First-principles data

r²SCAN+rVV10 run on amorphous Sn74Hf26 oxide (remark: a learned potential made the glass) finished: cv (harmonic, 100 K) = 0.140 J/g·K, cv (harmonic, 150 K) = 0.210 J/g·K, cv (harmonic, 200 K) = 0.266 J/g·K, cv (harmonic, 250 K) = 0.308 J/g·K, cv (harmonic, 300 K) = 0.338 J/g·K, cv (harmonic, 400 K) = 0.378 J/g·K
r²SCAN run on octalithium plumbate in No. 148 finished: E_hull = 0.0 meV atom⁻¹, cohesive energy per atom = 4.01 eV/atom, volumetric mass density = 4.33 g/cm³, E_form (SOC) = -1.830 eV/atom
RPBE run on CdCu₂GeTe₄ in No. 121, (001) surface plane finished: DFT-RPBE adsorption energy E_ads of O = 1.425 eV, RPBE-calculated adsorption energy E_ads for OOH = 4.36 eV, energy of adsorption of O minus that of OOH using the Hammer–Hansen–Nørskov revised PBE (RPBE) functional = -2.93 eV
r²SCAN run on indium monosulfide in No. 58 finished: wavenumber of the highest-lying longitudinal polar phonon = 322 cm⁻¹
LDA run on V4CrMn in P4/mmm finished: E_f = -0.17 eV/atom
r²SCAN+rVV10 run on Fe₄S₂Se₃Sn in No. 1 finished: E_f = -0.42 eV/atom
LDA run on ferroelectric sodium nitrite finished: E_f = -1.13 eV/atom; vs expt.: formation enthalpy = -0.9294 eV/atom (298 K)
r²SCAN run on Ba₃Ca₂FO₁₂P₃ in No. 176 finished: n(Ba 5p) per atom summed over filled states = 5.9, occupied Ba 5p band center relative to the valence band maximum = -9.83 eV, n(P 3p) per atom summed over filled states = 1.0, occupied P 3p band center relative to the valence band maximum = -4.44 eV, n(O 2p) per atom summed over filled states = 5.2, occupied O 2p band center relative to the valence band maximum = -2.20 eV
r²SCAN run on Au₈Hf in No. 139 finished: average partial charge on hafnium by Bader partitioning = 2.01 e, average partial charge on gold by Bader partitioning = -0.25 e
r²SCAN+rVV10 run on tantalum tetrachloride in No. 12, temperature: 300 K finished: upper cut-off frequency enclosing 50% of the integrated spectral thermal conductivity κ(ω) for 100 nm grains = 50 cm⁻¹, upper cut-off frequency enclosing 90% of the integrated spectral thermal conductivity κ(ω) for 100 nm grains = 140 cm⁻¹
HSE06 run on AgAu₂CsSe₂ in No. 12, neutral Au vacancy (V_Au), 36-atom supercell finished: calculated energy separation between the highest filled and lowest empty states = 0.000 eV
r²SCAN shifted to the HSE06 gap run on AlCa₄FO₁₉Si₄Ti₃ in No. 2 finished: direct absorption onset at α = 1 μm⁻¹ = 4.85 eV, calculated optical absorption onset relative to Eg = 0.08 eV, direct absorption onset at α = 10 μm⁻¹ = 5.03 eV, direct absorption coefficient at 589 nm = 0.00 per μm, ideal solar cell efficiency for a 0.5 μm thick absorber with direct absorption only = 0.0 %
r²SCAN run on PdRhSn₂Sr in No. 119 finished: intensity reflection coefficient at 450 nm = 37 %, intensity reflection coefficient at 550 nm = 39 %, intensity reflection coefficient at 633 nm = 46 %, intensity reflection coefficient at 650 nm = 48 %
r²SCAN run on Ru0.233Fe0.767Si in Pm-3m, random alloy finished: mixing energy = 38.6 meV atom⁻¹, Ω (regular solution model) = 0.432 eV per shared site, volumetric mass density = 7.30 g/cm³, unit-cell volume increase over the Vegard value = 1.1 %
r²SCAN with spin–orbit coupling run on ordered Ba₃As₀.₅P₁.₅ in No. 146, holes (remark: The undoped crystal's own electrons and holes change the coefficient by 10 μV/K or more up to 10¹⁸ per cm³ at 900 K, and the second set's often at heavier doping and lower temperature too. Those values hang on the gap, and on giving electrons and holes the same relaxation time. r2SCAN usually makes a gap too narrow. HSE06 gives these bands a gap of 1.43 eV) finished: Seebeck coefficient (1e+18 cm⁻³ doping, 300 K) = 706 μV K⁻¹, Seebeck coefficient (1e+19 cm⁻³ doping, 300 K) = 507 μV K⁻¹, Seebeck coefficient (1e+20 cm⁻³ doping, 300 K) = 310 μV K⁻¹, Seebeck coefficient (1e+21 cm⁻³ doping, 300 K) = 121 μV K⁻¹
SevenNet-0 (machine-learned potential) run on LuMg₃N₃O₃Ti₂ in No. 12 finished: K0 = 200 GPa
r²SCAN run on Sr2CaZn2 in P4/mbm (remark: metallic, and in good metals electrons carry most of the heat) finished: ratio of bulk modulus to shear modulus = 2.39, longitudinal elastic wave velocity (vl) = 3.36 km/s, S-wave velocity VS = 1.74 km/s, average acoustic velocity = 1.95 km/s, ΘD = 180 K, κ_min = 0.37 W/m·K
r²SCAN run on Al₂PdPt₄Y in No. 139 finished: DOS at the Fermi level = 0.20 per eV per atom
r²SCAN run on Ga₄La₃Pd₄ in No. 71 finished: La 5d contribution to N(EF) in states per eV per La atom = 0.80, La 4f contribution to N(EF) in states per eV per La atom = 0.085, Pd 4d contribution to N(EF) in states per eV per Pd atom = 0.13, Ga 4s contribution to N(EF) in states per eV per Ga atom = 0.035, Ga 4p contribution to N(EF) in states per eV per Ga atom = 0.39
r²SCAN run on Zn3SeS2 in Cc, at 600 K finished: κph ∥ a = 8.2 W/m·K, κL along b = 7.2 W/m·K, LTC along the c-axis = 8.2 W/m·K
r²SCAN+rVV10 with HSE06 band edges run on Se₂TeZn₃ in No. 9, Te self-interstitial (Teᵢ) finished: (2+/1+) level relative to the valence band maximum = 0.24 eV, (2+/1+) level's depth below the conduction band minimum = 2.04 eV
r²SCAN run on MgO₃Rh in No. 11, (021) surface plane finished: H adsorption energy (r2SCAN) = -1.91 eV, energy of adsorption of CH₃ (r²SCAN meta-GGA) = -0.76 eV, r2SCAN adsorption energy of H relative to that of CH₃ = -1.15 eV
r²SCAN+rVV10 with HSE06 band edges run on film of MgSe (100) on Rb₂S₃ (010), fit 2 finished: ΔEv (MgSe relative to Rb₂S₃) = 0.220 eV, ΔEc (MgSe relative to Rb₂S₃) = 0.362 eV
PBEsol run on Sr2MnSeO6 in I4/m, on the lattice of Sr2MnTeO6 (remark: without LO-TO splitting) finished: highest-frequency Γ mode without LO–TO splitting = 552 cm⁻¹
r²SCAN run on MgScZn₄ in No. 191 finished: average partial charge on scandium by Bader partitioning = 1.46 e, average partial charge on magnesium by Bader partitioning = 1.55 e, average partial charge on zinc by Bader partitioning = -0.75 e
r²SCAN+D3(BJ) run on bromine in No. 139 finished: average volume per atom = 28.5 Å³/atom; vs expt.: Br (Cmce): volume = 32.57 Å³/atom (123 K, diffraction)
r²SCAN run on Ca₄Mg in No. 12 finished: magnesium electric field gradient (Vzz) = -0.09 ×10²¹ V/m², (Vxx − Vyy)/Vzz at the Mg site = 0.18, magnitude of the Mg quadrupole coupling constant = 0.450 MHz, frequency of the uppermost Mg NQR line = 0.134 MHz
rev-vdW-DF2 run on NbS₈Sn₃, substitutional Ta on the Nb site (Ta_Nb) in a sheet, substituted fraction x = 1/4 (remark: doubtful: the k-points may have missed a band edge, or a crossing of bands) finished: calculated energy separation between the highest filled and lowest empty states = 0.040 eV
r²SCAN run on Ga4OSe5 in P1 finished: average volume per atom = 24.0 Å³/atom
r²SCAN+U run on rubidium hexafluorouranate(IV) in No. 71 finished: NV (300 K) = 1e+21 cm⁻³, energy separation to the next valence band of the same spin = 0.21 eV
r²SCAN+rVV10 run on graphite/1L-PtSe₂ contact finished: ideal work of separation (unrelaxed) = 0.303 J/m², interfacial separation d_int = 3.45 angstrom, contact work function = 4.32 eV, shift of the vacuum level caused by the 2D overlayer = 0.325 eV
r²SCAN run on 1T-CNb₂S₂ in No. 164 finished: ωp = 3.8 eV, r.m.s. band velocity at the Fermi level = 0.57 ×10⁶ m/s, electron–phonon coupling-weighted log-average phonon energy ħω_log = 17 meV, Allen–Dynes root-mean-square phonon frequency ω2 = 28 meV, λ⟨ω²⟩ = 720 meV², phonon energy ħω where cumulative λ(ω) reaches λ/2 = 16 meV